First-principles data

| formula | space group | system | measured | theory | result |
|---|---|---|---|---|---|
| CsCoWCl₆ | Pmma | - | - | r²SCAN+U+rVV10 | magnetic moment 0.00 Bohr magnetons per atom |
| LaIrAl₄Si₂ | P4/mmm | - | - | DFT-r2SCAN | crystallographic density Dx 5.62 g/cc; decomposition energy ΔEd (compound minus competing phases) -63 meV per atom; E_coh per atom 5.06 eV/atom; N(EF) 0.28 per eV per atom |
| KIO₃ | P2₁/m | - | density = 3.89 g/cm³ (monoclinic) | DFT-r2SCAN | crystallographic density Dx 3.66 g/cc; E_coh per atom 3.09 eV/atom |
| CrVO4-type FeVO₄ | - | - | volume = 11.86 Å³/atom (diffraction) | r²SCAN+U | V/N 11.9 Å3/atom |
| LiMg₂Ag₃ | P-3m1 | - | - | PBE+D4 | V/N 17.4 Å3/atom |
| Sc₂MgGa₂ | P4/mbm | - | - | r²SCAN, from the Fermi surface | mean free-carrier plasma frequency ωpl 3.43 eV |
| KLi₂TaO₄ | Ama2 | gap: HSE06, wavelength: 589, thickness: 500 | - | r²SCAN with independent particles and HSE06's gap | independent-particle electronic dielectric constant 2.91 |
| anatase HfO₂ | - | - | HfO2 (P21/c): volume = 11.53 Å³/atom (diffraction) | DFT (LDA) | V/N 13.6 Å3/atom |
| CsCl-type RuHf | - | - | volume = 16.77 Å³/atom (diffraction) | SCAN | V/N 16.4 Å3/atom |
| NaCl-type RbBr | - | at a pressure of 3 GPa | RbBr (Fm-3m) at ambient pressure: volume = 40.65 Å³/atom (diffraction) | rSCAN | V/N 35.7 Å3/atom |
| Zr₂NH | P3m1 | - | - | DFT-r2SCAN | enthalpy of formation -1.29 eV/atom |
| vacancy-ordered double perovskite Rb₂SnBr₆ | Fm-3m | - | - | HSE06@PBE | calculated minimum direct band gap 2.294 eV |